Simulation summary

Within r2SCAN+rVV10, cubic TiN(100)/cubic AgSbF6(100) (remark: this method failed a lab check: work of separation) is found to have an ideal work of separation of 2.09 J m⁻².
Within r²SCAN, monoclinic SnIn3 in C2/m is found to have a Re εr at 633 nm wavelength of -42 and an ε2 at 633 nm of 21.
triclinic CoMgO3 in P-1 was studied in r2SCAN+U, where its Vzz at the Mg nucleus equals 0.48 ×10²¹ V/m², its Mg quadrupolar asymmetry parameter ηQ equals 0.26, its Mg quadrupolar coupling magnitude equals 2.31 MHz, its frequency of the uppermost Mg NQR line equals 0.683 MHz, its Vzz at the Co nucleus equals -16.0 ×10²¹ V/m² and its Co quadrupolar asymmetry parameter ηQ equals 0.07.
Within r²SCAN, a neutral Zn vacancy defect (Vac_Zn) (site 2 of 3) in tetragonal Zn7MgO8 in I-42m (relative to the pure elements, supercell of 32 atoms) is found to have a defect formation enthalpy ΔHf of 6.0 eV.
Within r2SCAN+U+rVV10, tetragonal CuCaF4 in I4/mcm is found to have a mean atomic volume of 12 Å3/atom. In experiments on it, the volume is 12.43 Å³/atom (diffraction).
Within r²SCAN, Rb2CaH4 in I4/mmm is found to have a centre of the most intense infrared absorption band of 474 cm⁻¹, an IR intensity of the most intense mode of 3507 km/mol, a sum of infrared (IR) band intensities of 11024 km/mol and a largest ωLO among the polar modes of 1231 cm⁻¹.
hexagonal RuSc6Se2 in P-62m was studied in SevenNet-0 (machine-learned potential), where its compression modulus equals 81 GPa.
Within r²SCAN, Sr2MgAl7 in P-4m2 (remark: metallic, and in good metals electrons carry most of the heat) is found to have an electron thermal conductivity ke at 300 K (WF law) of 43 W/mK, a K/μ of 1.42, a speed of longitudinal sound waves of 6.12 km/s, a transverse wave speed cT of 3.69 km/s, an average speed of sound of 4.08 km/s, a Debye temp. of 428 K and a minimum lattice thermal conductivity of 0.93 W/mK.
rhombohedral NiTeF6 in R-3 was studied in r2SCAN+U, where its calculated bandgap equals 3.8 eV.
Si on Al's site in BaGaAlTe4 in P4/nbm was studied in r2SCAN+rVV10 with HSE06 band edges, where its emission FWHM at 300 K for hole capture in charge state 0 equals 0.22 eV.
Within r²SCAN, orthorhombic Au2RhY5 in Pbam is found to have a Vzz at the Rh nucleus of 20.7 ×10²¹ V/m² and a Rh quadrupolar asymmetry parameter ηQ of 0.56.
triclinic MgCo2P2O8F2 in P-1 was studied in r2SCAN+U shifted to the HSE06 gap, where its calculated absorption onset energy minus bandgap equals 0.02 eV, its direct absorption onset at α = 10 μm⁻¹ equals 2.52 eV, its optical absorption coefficient for vertical transitions at a wavelength of 589 nm equals 0.00 per μm and its ideal PCE at 0.5 μm absorber thickness (direct transitions only) equals 13.5 %.
Within r²SCAN, orthorhombic AgYO in Cmce is found to have a CIE 1976 lightness of 72, a color coordinate a* of -1, a b* value of 12 and a chroma in the CIE L*a*b* colour space of 12.
tetragonal BaSi2As2 in P4_2mc (at a temperature of 300 K) was studied in r2SCAN+rVV10, where its κph ∥ a equals 2.7 W/mK, its lattice contribution to the b-axis thermal conductivity equals 2.7 W/mK and its lattice thermal conductivity along the c axis equals 2.6 W/mK.
Within r2SCAN+rVV10, monoclinic AgSbSe2 in C2/c is found to have an energy offset between the first and second valence bands of 0.13 eV.
Within r2SCAN+U, orthorhombic IrNpCu2O8 in Cmmm is found to have a magnetic moment of 0.0 Bohr magnetons per atom.
Na5V3Cl12 in P-62m was studied in r2SCAN+U, where its magnetic moment on the vanadium atom equals 2.27 μ_B.
rhombohedral Sn2CuRh4Y in R-3m was studied in r²SCAN, where its Im ε_inter at ħω = 3 eV equals 16 and its Im ε_inter at ħω = 5 eV equals 7.3.
monoclinic Mg2TeO5 in C2/c was studied in r2SCAN shifted to the HSE06 gap, where its principal refractive index at 589 nm (30° from a) equals 1.79, its index of refraction at 589 nm for light polarized 52° from the c-axis equals 1.81 and its refractive index at 589 nm for light polarized along b equals 1.85.
a (31-2)-oriented monoclinic CdAuAg3 surface in Cm was studied in the study of adsorption in HSE06+D4 (starting from r2SCAN's structures) (remark: on one of two sides that nearly tie), where its E_ads(H) from HSE06+D4 equals 0.02 eV, its E_ads(Cl) from HSE06+D4 equals -0.99 eV and its hydrogen adsorption energy minus chlorine adsorption energy using HSE06 with the D4 dispersion correction equals 1.01 eV.
Within r²SCAN, orthorhombic Ga3In2P3S3 in Pmm2 is found to have an energy offset between the first and second valence bands of 0.47 eV.
cubic Ge(100)/tetragonal BaHfN2(001) was studied in r2SCAN+rVV10, where its ideal work of separation equals 2.14 J m⁻², its closest atomic contact across the interface equals 1.97 Å and its interface dipole (ID) equals 4.09 eV.
tetragonal TaO2(100)/rhombohedral Al2O3(0001) was studied in r2SCAN+rVV10, where its closest atomic contact across the interface equals 1.83 Å and its interface dipole (ID) equals 0.100 eV.
beta-Mo2SmRbO8 was studied in r2SCAN shifted to the HSE06 gap, where its refractive index at 589 nm for light polarized along a equals 1.96, its refractive index at 589 nm for light polarized along b equals 1.96 and its refractive index along the c axis at 589 nm equals 1.95.